r²SCAN run on MoPt3Si2 (#123) finished: computed band gap = 0.0 eV
r2SCAN+rVV10 run on BaMgS2 (Pmmn) finished: G = 28.1 GPa, Young's modulus = 72.0 GPa, Poisson's ratio σ = 0.28, ρ = 3.72 g/cm3, inverse volume compressibility = 54.2 GPa, universal anisotropic index = 0.63
r2SCAN+SOC run on (N2H6)Br2·2H2O (#14) finished: valence-band spin splitting = 0.00 meV, k-linear spin-splitting coefficient of the valence band = 0.00 eV Å, CB spin splitting = 0.00 meV, spin-splitting strength α in the conduction band = 0.00 eV Å
r²SCAN run on Pd12Cu3In (#123) finished: interband part of Im ε(ω) at a photon energy of 0.5 eV = 79, interband part of Im ε(ω) at a photon energy of 0.75 eV = 44, interband part of Im ε(ω) at a photon energy of 1 eV = 33, interband part of Im ε(ω) at a photon energy of 1.25 eV = 27, interband part of Im ε(ω) at a photon energy of 1.5 eV = 24, interband part of Im ε(ω) at a photon energy of 2 eV = 17
r²SCAN run on MgPd2PtO6 (Cmmm), at 600 K finished: frequency below which phonons contribute 50% of κ_L = 72 1/cm, frequency below which phonons contribute 90% of κ_L = 264 1/cm
r2SCAN+rVV10 run on BaSr4S5 (Immm) finished: maximum phonon frequency = 289 1/cm, highest zone-center longitudinal optical phonon frequency = 289 1/cm, phonon band centre = 156 1/cm, Debye temperature from the mean phonon frequency = 299 K, largest phonon DOS gap = 0 1/cm, vibrational energy at 0 K = 29.0 meV/atom
B3LYP run on Si-wadeite (K2Si4O9) finished: computed band gap = 6.8 eV
r2SCAN+D3(BJ) run on MoSTe (#8), +3% axial strain in the [010] direction finished: minimum optical phonon frequency ω_min at the Γ point (imaginary modes negative) = 81.64 1/cm
r2SCAN+rVV10 run on zinc-blende MgS finished: G = 21 GPa, Young's modulus = 56 GPa
rev-vdW-DF2 run on fluorite-type PtAl2 (Fm-3m), +2.4% uniaxial strain along [111], other dimensions held finished: minimum optical phonon frequency ω_min at the Γ point (imaginary modes negative) = 212.9 1/cm
r²SCAN run on V2MnFeIr2Al2 (#115) finished: G = 120 GPa, Young's modulus = 306 GPa, Poisson's ratio σ = 0.28, ρ = 10.5 g/cm3, inverse volume compressibility = 228 GPa, universal anisotropic index = 0.15
r²SCAN run on Sr3N2 (#12) finished: E above hull = 56 meV/atom, E_coh = 3.62 eV/atom, ρ = 4.54 g/cm3
HSE06+SOC run on BiVO4 (Pbcn), electrons finished: maximum PF/τ at 300 K = 23 ×10¹⁰ W/(m K² s), maximum PF/τ at 600 K = 44 ×10¹⁰ W/(m K² s), maximum PF/τ at 900 K = 53 ×10¹⁰ W/(m K² s)
AM05 run on Ca3TaO6 (#12) finished: cell volume per atom = 14 Å^3/atom
r2SCAN with HSE06 band edges run on Sm(SeO3)Cl (Pnma), interstitial O, in equilibrium with the phases into which the crystal would decompose (remark: further charges may be stable) finished: formation energy ΔE_f with the Fermi level at the center of the bandgap = 2.32 eV
r²SCAN run on La3Cu4P4F2 (I4/mmm) finished: Cu-site V_zz = -0.58 ×10²¹ V/m², electric field gradient asymmetry η at the copper nucleus = 0.29, absolute value of eQV_zz/h at the copper nucleus = 3.08 MHz, highest nuclear quadrupole resonance frequency of copper = 1.56 MHz, F-site V_zz = 1.77 ×10²¹ V/m², electric field gradient asymmetry η at the fluorine nucleus = 0.00
GGA-PBEsol run on NaBaAgGeS4 (#82), using the NaBaAgSnS4 cell parameters finished: incompressibility = 33 GPa
GGA-PBEsol run on BeCd4SSe4 (Imm2) finished: E_form = -0.6 eV/atom
r2SCAN+rVV10 run on CsCl-type CaTe (remark: has imaginary modes) finished: minimum phonon frequency (negative if imaginary) = -94 1/cm
r²SCAN run on SrPtZnSi2 (#119) finished: Sr 4d projected DOS at the Fermi level (states/eV per Sr atom) = 0.31, Pt 5d projected DOS at the Fermi level (states/eV per Pt atom) = 0.28, Zn 3d projected DOS at the Fermi level (states/eV per Zn atom) = 0.016, Si 3p projected DOS at the Fermi level (states/eV per Si atom) = 0.32
r²SCAN run on ZrTaSb (#139), (110) surface, top layer Ta, then ZrSb finished: work function φ = 4.0 eV
r²SCAN run on ScZrCo2 (#123) finished: incompressibility = 121 GPa
r2SCAN+rVV10 run on AgCuGa2Te2Se2 (#5) finished: G = 22 GPa, Young's modulus = 59 GPa
r2SCAN+rVV10 run on β-TeO3(0001)/hexagonal WSe2(0001) finished: interfacial work of separation = 0.638 J m-2, minimum interfacial distance = 1.68 angstrom, interface dipole Δ = 3.05 eV
GGA-PBEsol run on Hf4Cr2CN5 (#164), neutral hafnium antisite on the chromium site, 48-atom cell, chemical potentials of the pure elements finished: defect formation enthalpy ΔH_f = -3.2 eV
r²SCAN run on B31 MnP finished: computed band gap = 0.0 eV; vs measured: band gap = 0 eV (a metal, no gap)
r²SCAN run on Co2As (#225) finished: optical dielectric constant (real part, 633 nm) = -3.2, Im(ε) at 633 nm = 16
r2SCAN+rVV10 run on cubic PbSe(100)/rock-salt NiO(100) finished: interfacial work of separation = 0.94 J m-2, minimum interfacial distance = 2.76 angstrom, interface dipole Δ = -0.55 eV
HSE run on Y5O4F7 (Aea2) finished: computed smallest direct band-gap energy E_g,dir = 6.98 eV, computed electronic band gap E_g with SOC included = 6.97 eV
r2SCAN+rVV10 run on C8H8ClNO6 (#2) finished: average net Bader charge per C atom = 0.33 e, average net Bader charge per H atom = 0.25 e, average net Bader charge per O atom = -1.11 e, average net Bader charge per N atom = -1.34 e, average net Bader charge per Cl atom = 3.31 e
r²SCAN run on Ca3ScHf2P6 (C2/m) finished: interband part of Im ε(ω) at a photon energy of 0.5 eV = 17, interband part of Im ε(ω) at a photon energy of 0.75 eV = 9.0, interband part of Im ε(ω) at a photon energy of 1 eV = 5.0, interband part of Im ε(ω) at a photon energy of 1.25 eV = 9.8, interband part of Im ε(ω) at a photon energy of 1.5 eV = 14, interband part of Im ε(ω) at a photon energy of 2 eV = 11
r²SCAN run on Ni3Pt4Si (#139) finished: Fermi-level density of states = 1.00 per eV per atom